DFT results

compound	symmetry	case	measured	method	remark	result
PdSn2 intermetallic	#225	-	PdSn2 (tetragonal, I41/acd): Debye temperature = 172.2 K (calorimetric, low-temperature heat capacity)	r2SCAN	metallic, and in good metals electrons carry most of the heat	electron thermal conductivity k_e at 300 K (WF law) 61 W m-1 K-1; Pugh ratio (K/G) 3.70; longitudinal sound velocity 3.83 km/s; v_t 1.71 km/s; mean sound velocity v_m 1.93 km/s; Debye temperature θ_D 203 K; minimum lattice thermal conductivity κ_min 0.50 W m-1 K-1
CsCl-type RuSi	Pm-3m	at 300 K	-	r2SCAN	metallic, and in good metals electrons carry most of the heat; the lattice part leaves out scattering by electrons, so may be too high	electron thermal conductivity k_e at 300 K (WF law) 160 W m-1 K-1; lattice contribution to the thermal conductivity 20 W m-1 K-1; monoisotopic lattice thermal conductivity 21 W m-1 K-1; lattice contribution to the thermal conductivity with 100 nm grains 15 W m-1 K-1; thermal diffusivity due to phonons 6.6 mm²/s; C_V 2.95 MJ/(m³ K); heat-capacity-weighted mean anharmonic linewidth relative to frequency (%) 1.3
PdGa intermetallic	#198	-	-	r2SCAN	metallic, and in good metals electrons carry most of the heat	electron thermal conductivity k_e at 300 K (WF law) 50 W m-1 K-1; Pugh ratio (K/G) 2.62; longitudinal sound velocity 4.75 km/s; v_t 2.39 km/s; mean sound velocity v_m 2.68 km/s; Debye temperature θ_D 325 K; minimum lattice thermal conductivity κ_min 0.88 W m-1 K-1
Ba2PdGe (barium palladium germanide)	#160	-	-	r2SCAN+rVV10	metallic, and in good metals electrons carry most of the heat	electronic thermal conductivity at 300 K from the Wiedemann–Franz law (r2SCAN) 14 W m-1 K-1; Pugh ratio (K/G) 3.00; longitudinal sound velocity 2.30 km/s; v_t 1.10 km/s; mean sound velocity v_m 1.24 km/s; Debye temperature θ_D 110 K; minimum lattice thermal conductivity κ_min 0.22 W m-1 K-1
Sc3SiSe2	#71	-	-	r2SCAN	metallic, and in good metals electrons carry most of the heat	electron thermal conductivity k_e at 300 K (WF law) 38 W m-1 K-1; Pugh ratio (K/G) 1.47; longitudinal sound velocity 6.08 km/s; v_t 3.63 km/s; mean sound velocity v_m 4.02 km/s; Debye temperature θ_D 437 K; minimum lattice thermal conductivity κ_min 0.99 W m-1 K-1
Pd2Ga3 intermetallic	#164	-	-	r2SCAN	metallic, and in good metals electrons carry most of the heat	electron thermal conductivity k_e at 300 K (WF law) 41 W m-1 K-1; Pugh ratio (K/G) 2.69; longitudinal sound velocity 4.54 km/s; v_t 2.26 km/s; mean sound velocity v_m 2.54 km/s; Debye temperature θ_D 299 K; minimum lattice thermal conductivity κ_min 0.79 W m-1 K-1
Sc2Ni2In intermetallic	#127	-	-	r2SCAN	metallic, and in good metals electrons carry most of the heat	electron thermal conductivity k_e at 300 K (WF law) 24 W m-1 K-1; Pugh ratio (K/G) 2.32; longitudinal sound velocity 5.16 km/s; v_t 2.70 km/s; mean sound velocity v_m 3.02 km/s; Debye temperature θ_D 350 K; minimum lattice thermal conductivity κ_min 0.89 W m-1 K-1
Hf	#194	-	Hf (hcp, P63/mmc): longitudinal speed of sound = 3671 m/s, or 3.671 km/s (293 K), transverse speed of sound = 2 km/s; Hf (phase not stated): Debye temperature = 252 K (mostly from low-temperature calorimetry)	r2SCAN	metallic, and in good metals electrons carry most of the heat	electron thermal conductivity k_e at 300 K (WF law) 14 W m-1 K-1; Pugh ratio (K/G) 1.93; longitudinal sound velocity 3.68 km/s; v_t 2.04 km/s; mean sound velocity v_m 2.27 km/s; Debye temperature θ_D 240 K; minimum lattice thermal conductivity κ_min 0.54 W m-1 K-1